{"formula": "hcp rhenium (Re)", "xc": "PET-OMAD-S (machine-learned potential)", "lowest zone-centre optic mode frequency (negative when imaginary) [cm⁻¹]": 113.8, "average linear CTE at 300 K [×10⁻⁶ K⁻¹]": 6.855, "CTE perpendicular to c at 300 K [×10⁻⁶ K⁻¹]": 4.381, "αc at 300 K [×10⁻⁶ K⁻¹]": 11.80, "Grüneisen constant γ at 300 K": 2.477, "heat capacity Cp at 300 K [J/(mol K)]": 24.47, "lab value": "linear thermal expansion coefficient = 6.7 10⁻⁶/K (hcp, 293 K), linear thermal expansion coefficient = 6.7 10⁻⁶/K (hcp (A3), in the basal plane, 293 to 773 K), linear thermal expansion coefficient = 6.25 10⁻⁶/K (along c, 293 to 1200 K), Grüneisen parameter = 2.44, heat capacity = 6.14 cal/(mol K) (hcp)"}
{"formula": "rutile SnO2", "sg": "P42/mnm", "xc": "DFT (PBEsol)", "lowest zone-centre optic mode frequency (negative when imaginary) [cm⁻¹]": 103.0, "average linear CTE at 300 K [×10⁻⁶ K⁻¹]": 3.443, "CTE perpendicular to c at 300 K [×10⁻⁶ K⁻¹]": 3.143, "αc at 300 K [×10⁻⁶ K⁻¹]": 4.042, "Grüneisen constant γ at 300 K": 0.752, "heat capacity Cp at 300 K [J/(mol K)]": 56.61, "lab value": "linear thermal expansion coefficient = 3.4 10⁻⁶/K (rutile), linear thermal expansion coefficient = 4 10⁻⁶/K (rutile, in the basal plane), linear thermal expansion coefficient = 3.7 10⁻⁶/K (rutile, along c), Grüneisen parameter = 0.88, heat capacity = 52.59 J/(mol K) (cassiterite, 298 K)"}
{"formula": "cubic AuLi3", "sg": "Fm-3m, #225", "xc": "PET-OMAD-S (machine-learned potential)", "lowest zone-centre optic mode frequency (negative when imaginary) [cm⁻¹]": 175.9, "average linear CTE at 300 K [×10⁻⁶ K⁻¹]": 34.49, "Grüneisen constant γ at 300 K": 1.572, "heat capacity Cp at 300 K [J/(mol K)]": 92.12, "entropy at 298.15 K [J/(mol K)]": 121.04}
{"formula": "full-Heusler Ga2IrLi", "xc": "PET-OMAD-S (machine-learned potential)", "lowest zone-centre optic mode frequency (negative when imaginary) [cm⁻¹]": 144.9, "average linear CTE at 300 K [×10⁻⁶ K⁻¹]": 13.86, "Grüneisen constant γ at 300 K": 1.901, "heat capacity Cp at 300 K [J/(mol K)]": 93.56, "entropy at 298.15 K [J/(mol K)]": 131.12}
{"formula": "tetragonal Rh2IrTa", "sg": "P4/mmm, #123", "xc": "DFT (PBEsol)", "lowest zone-centre optic mode frequency (negative when imaginary) [cm⁻¹]": 124.5, "average linear CTE at 300 K [×10⁻⁶ K⁻¹]": 6.595, "Grüneisen constant γ at 300 K": 2.253, "heat capacity Cp at 300 K [J/(mol K)]": 97.12, "entropy at 298.15 K [J/(mol K)]": 130.40}
{"formula": "orthorhombic Hf2ZrC3", "sg": "Immm, #71", "xc": "DFT (PBEsol)", "lowest zone-centre optic mode frequency (negative when imaginary) [cm⁻¹]": 149.2, "average linear CTE at 300 K [×10⁻⁶ K⁻¹]": 5.322, "Grüneisen constant γ at 300 K": 1.569, "heat capacity Cp at 300 K [J/(mol K)]": 114.06, "entropy at 298.15 K [J/(mol K)]": 113.28}
{"formula": "tetragonal AlGa2P3", "sg": "I-4m2, #119", "xc": "DFT (PBEsol)", "lowest zone-centre optic mode frequency (negative when imaginary) [cm⁻¹]": 95.60, "average linear CTE at 300 K [×10⁻⁶ K⁻¹]": 4.231, "Grüneisen constant γ at 300 K": 0.617, "heat capacity Cp at 300 K [J/(mol K)]": 128.82, "entropy at 298.15 K [J/(mol K)]": 147.66}
{"formula": "tetragonal AlGaP2", "sg": "P-4m2, #115", "xc": "PET-OMAD-S (machine-learned potential)", "lowest zone-centre optic mode frequency (negative when imaginary) [cm⁻¹]": 87.73, "average linear CTE at 300 K [×10⁻⁶ K⁻¹]": 3.848, "Grüneisen constant γ at 300 K": 0.532, "heat capacity Cp at 300 K [J/(mol K)]": 85.52, "entropy at 298.15 K [J/(mol K)]": 97.28}
{"formula": "orthorhombic Cu2SiO3", "sg": "Cmc2_1, #36", "xc": "DFT (PBEsol)", "lowest zone-centre optic mode frequency (negative when imaginary) [cm⁻¹]": 64.81, "ε∞ (isotropic average)": 4.779, "average linear CTE at 300 K [×10⁻⁶ K⁻¹]": 8.428, "Grüneisen constant γ at 300 K": 0.521, "heat capacity Cp at 300 K [J/(mol K)]": 110.46, "entropy at 298.15 K [J/(mol K)]": 134.88}
{"formula": "trigonal TaSiC2", "sg": "P3m1, #156", "xc": "DFT (PBEsol)", "lowest zone-centre optic mode frequency (negative when imaginary) [cm⁻¹]": 139.2, "average linear CTE at 300 K [×10⁻⁶ K⁻¹]": 2.244, "Grüneisen constant γ at 300 K": 0.595, "heat capacity Cp at 300 K [J/(mol K)]": 69.24, "entropy at 298.15 K [J/(mol K)]": 68.16}
{"formula": "half-Heusler yttrium platinum bismuthide (YPtBi)", "xc": "DFT (PBEsol)", "lowest zone-centre optic mode frequency (negative when imaginary) [cm⁻¹]": 116.3, "average linear CTE at 300 K [×10⁻⁶ K⁻¹]": 9.865, "Grüneisen constant γ at 300 K": 1.794, "heat capacity Cp at 300 K [J/(mol K)]": 73.83, "entropy at 298.15 K [J/(mol K)]": 124.80}
{"formula": "tetragonal titanium hydride (TiH2)", "case": "external pressure of 3 GPa", "xc": "DFT (PBEsol)", "lowest zone-centre optic mode frequency (negative when imaginary) [cm⁻¹]": 1174, "average linear CTE at 300 K [×10⁻⁶ K⁻¹]": 4.926, "Grüneisen constant γ at 300 K": 1.078, "heat capacity Cp at 300 K [J/(mol K)]": 27.231, "entropy at 298.15 K [J/(mol K)]": 26.451, "lab value": "TiH2 (Fm-3m) at ambient pressure: linear thermal expansion coefficient = 12.53 10⁻⁶/K (powder, 303 to 673 K, in-situ EXAFS); TiH2 (I4/mmm) at ambient pressure: heat capacity = 30.12 J/(mol K) (295 K, quoted literature value), standard entropy = 29.7 J/(mol K) (298.15 K)"}
{"formula": "A15 Ti3Hg", "sg": "Pm-3n", "xc": "DFT (PBEsol)", "lowest zone-centre optic mode frequency (negative when imaginary) [cm⁻¹]": 93.48, "average linear CTE at 300 K [×10⁻⁶ K⁻¹]": 9.759, "Grüneisen constant γ at 300 K": 1.640, "heat capacity Cp at 300 K [J/(mol K)]": 97.04, "entropy at 298.15 K [J/(mol K)]": 125.80}
{"formula": "rhombohedral ZnMgSe2", "sg": "R3m, #160", "xc": "DFT (PBEsol)", "lowest zone-centre optic mode frequency (negative when imaginary) [cm⁻¹]": 50.70, "ε∞ (isotropic average)": 6.013, "average linear CTE at 300 K [×10⁻⁶ K⁻¹]": 6.204, "Grüneisen constant γ at 300 K": 0.644, "heat capacity Cp at 300 K [J/(mol K)]": 93.52, "entropy at 298.15 K [J/(mol K)]": 138.64}
{"formula": "AlB2-type scandium diboride (ScB2)", "sg": "P6/mmm, #191", "xc": "DFT (PBEsol)", "lowest zone-centre optic mode frequency (negative when imaginary) [cm⁻¹]": 427.5, "average linear CTE at 300 K [×10⁻⁶ K⁻¹]": 5.653, "CTE perpendicular to c at 300 K [×10⁻⁶ K⁻¹]": 4.312, "αc at 300 K [×10⁻⁶ K⁻¹]": 8.336, "Grüneisen constant γ at 300 K": 1.240, "heat capacity Cp at 300 K [J/(mol K)]": 48.87, "lab value": "linear thermal expansion coefficient = 7.1 10⁻⁶/K (293 to 873 K, average over directions), linear thermal expansion coefficient = 7.6 10⁻⁶/K (AlB2 type, along c, 293 to 873 K, X-ray diffraction)"}
{"formula": "cubic CoBe5", "sg": "F-43m, #216", "xc": "DFT-LDA", "lowest zone-centre optic mode frequency (negative when imaginary) [cm⁻¹]": 302.7, "average linear CTE at 300 K [×10⁻⁶ K⁻¹]": 10.43, "Grüneisen constant γ at 300 K": 1.411, "heat capacity Cp at 300 K [J/(mol K)]": 102.24, "entropy at 298.15 K [J/(mol K)]": 75.00}
{"formula": "moncheite (platinum ditelluride) (PtTe2)", "xc": "DFT (PBEsol)", "lowest zone-centre optic mode frequency (negative when imaginary) [cm⁻¹]": 105.7, "average linear CTE at 300 K [×10⁻⁶ K⁻¹]": 10.81, "Grüneisen constant γ at 300 K": 1.163, "heat capacity Cp at 300 K [J/(mol K)]": 74.19, "entropy at 298.15 K [J/(mol K)]": 122.10, "lab value": "linear thermal expansion coefficient = 5.8 10⁻⁶/K (Cd(OH)2 type, powder, along a, 293 to 1143 K, high-temperature X-ray diffraction), heat capacity = 75.12 J/(mol K) (298.15 K, adiabatic calorimetry), standard entropy = 122 J/(mol K) (298.15 K, relaxation and adiabatic calorimetry from 2 K)"}
{"formula": "RbInTe2", "sg": "I4/mcm", "xc": "DFT (PBEsol)", "lowest zone-centre optic mode frequency (negative when imaginary) [cm⁻¹]": 42.82, "average linear CTE at 300 K [×10⁻⁶ K⁻¹]": 27.52, "CTE perpendicular to c at 300 K [×10⁻⁶ K⁻¹]": 33.06, "αc at 300 K [×10⁻⁶ K⁻¹]": 16.43, "Grüneisen constant γ at 300 K": 1.263, "heat capacity Cp at 300 K [J/(mol K)]": 100.96}
{"formula": "tetragonal AlTiN2", "sg": "P-4m2, #115", "xc": "DFT (PBEsol)", "lowest zone-centre optic mode frequency (negative when imaginary) [cm⁻¹]": 250.3, "average linear CTE at 300 K [×10⁻⁶ K⁻¹]": 3.781, "Grüneisen constant γ at 300 K": 0.844, "heat capacity Cp at 300 K [J/(mol K)]": 73.20, "entropy at 298.15 K [J/(mol K)]": 62.68}
{"formula": "AlB2-type tantalum diboride (TaB2)", "xc": "DFT (PBEsol)", "lowest zone-centre optic mode frequency (negative when imaginary) [cm⁻¹]": 413.0, "average linear CTE at 300 K [×10⁻⁶ K⁻¹]": 6.169, "CTE perpendicular to c at 300 K [×10⁻⁶ K⁻¹]": 3.264, "αc at 300 K [×10⁻⁶ K⁻¹]": 11.98, "Grüneisen constant γ at 300 K": 1.933, "heat capacity Cp at 300 K [J/(mol K)]": 50.49, "lab value": "linear thermal expansion coefficient = 8.4 10⁻⁶/K (293 to 1923 K), linear thermal expansion coefficient = 5.85 10⁻⁶/K (polycrystal, in the basal plane, 298 to 1023 K, high-temperature X-ray diffraction), linear thermal expansion coefficient = 7.14 10⁻⁶/K (polycrystal, along c, 298 to 1023 K, high-temperature X-ray diffraction), heat capacity = 11.5 cal/(mol K)"}
{"formula": "cubic WSTe", "sg": "F-43m, #216", "xc": "DFT (PBEsol)", "lowest zone-centre optic mode frequency (negative when imaginary) [cm⁻¹]": 55.19, "average linear CTE at 300 K [×10⁻⁶ K⁻¹]": 8.561, "Grüneisen constant γ at 300 K": 0.985, "heat capacity Cp at 300 K [J/(mol K)]": 70.59, "entropy at 298.15 K [J/(mol K)]": 103.05}
{"formula": "In3P2N", "sg": "I-4m2", "xc": "PET-OMAD-S (machine-learned potential)", "lowest zone-centre optic mode frequency (negative when imaginary) [cm⁻¹]": 56.45, "average linear CTE at 300 K [×10⁻⁶ K⁻¹]": 5.136, "Grüneisen constant γ at 300 K": 0.749, "heat capacity Cp at 300 K [J/(mol K)]": 132.00, "entropy at 298.15 K [J/(mol K)]": 178.02}
{"formula": "alpha-magnesium antimonide (Mg3Sb2)", "xc": "DFT (PBEsol)", "lowest zone-centre optic mode frequency (negative when imaginary) [cm⁻¹]": 73.59, "average linear CTE at 300 K [×10⁻⁶ K⁻¹]": 17.39, "CTE perpendicular to c at 300 K [×10⁻⁶ K⁻¹]": 16.41, "αc at 300 K [×10⁻⁶ K⁻¹]": 19.36, "Grüneisen constant γ at 300 K": 1.548, "heat capacity Cp at 300 K [J/(mol K)]": 121.25, "lab value": "linear thermal expansion coefficient = 22.3 10⁻⁶/K (polycrystal, 300 to 773 K, dilatometry), linear thermal expansion coefficient = 18.8 10⁻⁶/K (trigonal, CaAl2Si2-type, in the basal plane, 299 to 770 K, multi-temperature synchrotron powder XRD), linear thermal expansion coefficient = 24.2 10⁻⁶/K (trigonal, CaAl2Si2-type, along c, 299 to 770 K, multi-temperature synchrotron powder XRD), heat capacity = 124 J/(mol K) (298 K)"}
{"formula": "CSi7", "sg": "P-4m2", "xc": "DFT (PBEsol)", "lowest zone-centre optic mode frequency (negative when imaginary) [cm⁻¹]": 103.7, "average linear CTE at 300 K [×10⁻⁶ K⁻¹]": 2.534, "Grüneisen constant γ at 300 K": 0.441, "heat capacity Cp at 300 K [J/(mol K)]": 154.88, "entropy at 298.15 K [J/(mol K)]": 145.04}
{"formula": "ZrHfN2", "sg": "R-3m", "xc": "DFT (PBEsol)", "lowest zone-centre optic mode frequency (negative when imaginary) [cm⁻¹]": 144.9, "average linear CTE at 300 K [×10⁻⁶ K⁻¹]": 6.015, "CTE perpendicular to c at 300 K [×10⁻⁶ K⁻¹]": 6.235, "αc at 300 K [×10⁻⁶ K⁻¹]": 5.573, "Grüneisen constant γ at 300 K": 1.764, "heat capacity Cp at 300 K [J/(mol K)]": 80.16}
{"formula": "rhombohedral iridium trifluoride (IrF3)", "sg": "R-3c, #167", "xc": "DFT (PBEsol)", "lowest zone-centre optic mode frequency (negative when imaginary) [cm⁻¹]": 162.7, "average linear CTE at 300 K [×10⁻⁶ K⁻¹]": 10.82, "Grüneisen constant γ at 300 K": 0.752, "heat capacity Cp at 300 K [J/(mol K)]": 80.32, "entropy at 298.15 K [J/(mol K)]": 87.76}
{"formula": "defect chalcopyrite zinc gallium selenide (ZnGa2Se4)", "sg": "I-4, #82", "xc": "DFT (PBEsol)", "lowest zone-centre optic mode frequency (negative when imaginary) [cm⁻¹]": 77.33, "average linear CTE at 300 K [×10⁻⁶ K⁻¹]": 8.472, "Grüneisen constant γ at 300 K": 0.656, "heat capacity Cp at 300 K [J/(mol K)]": 165.90, "entropy at 298.15 K [J/(mol K)]": 253.82, "lab value": "ZnGa2Se4 (phase not stated): heat capacity = 166.6 J/(mol K) (300 K, smoothed values)"}
{"formula": "LiTlSe2", "sg": "I-42d", "xc": "PET-OMAD-S (machine-learned potential)", "lowest zone-centre optic mode frequency (negative when imaginary) [cm⁻¹]": 42.88, "average linear CTE at 300 K [×10⁻⁶ K⁻¹]": 5.381, "Grüneisen constant γ at 300 K": 0.334, "heat capacity Cp at 300 K [J/(mol K)]": 92.96, "entropy at 298.15 K [J/(mol K)]": 157.20}
{"formula": "rhombohedral Ba2PI", "sg": "R-3m, #166", "xc": "DFT (PBEsol)", "lowest zone-centre optic mode frequency (negative when imaginary) [cm⁻¹]": 57.71, "average linear CTE at 300 K [×10⁻⁶ K⁻¹]": 17.13, "Grüneisen constant γ at 300 K": 1.413, "heat capacity Cp at 300 K [J/(mol K)]": 99.40, "entropy at 298.15 K [J/(mol K)]": 187.08}
{"formula": "chalcopyrite copper aluminum ditelluride (CuAlTe2)", "xc": "DFT (PBEsol)", "lowest zone-centre optic mode frequency (negative when imaginary) [cm⁻¹]": 55.87, "average linear CTE at 300 K [×10⁻⁶ K⁻¹]": 6.704, "Grüneisen constant γ at 300 K": 0.810, "heat capacity Cp at 300 K [J/(mol K)]": 94.20, "entropy at 298.15 K [J/(mol K)]": 150.48, "lab value": "linear thermal expansion coefficient = 9.13 10⁻⁶/K (chalcopyrite, powder, 298 K, average over directions, (2a+c)/3, X-ray diffraction)"}
{"formula": "defect chalcopyrite zinc aluminum selenide (ZnAl2Se4)", "xc": "PET-OMAD-S (machine-learned potential)", "lowest zone-centre optic mode frequency (negative when imaginary) [cm⁻¹]": 78.94, "average linear CTE at 300 K [×10⁻⁶ K⁻¹]": 9.273, "Grüneisen constant γ at 300 K": 0.711, "heat capacity Cp at 300 K [J/(mol K)]": 160.79, "entropy at 298.15 K [J/(mol K)]": 231.56}
{"formula": "L21 AlNi2Zr", "xc": "DFT (PBEsol)", "lowest zone-centre optic mode frequency (negative when imaginary) [cm⁻¹]": 99.58, "average linear CTE at 300 K [×10⁻⁶ K⁻¹]": 11.15, "Grüneisen constant γ at 300 K": 1.954, "heat capacity Cp at 300 K [J/(mol K)]": 96.96, "entropy at 298.15 K [J/(mol K)]": 131.60}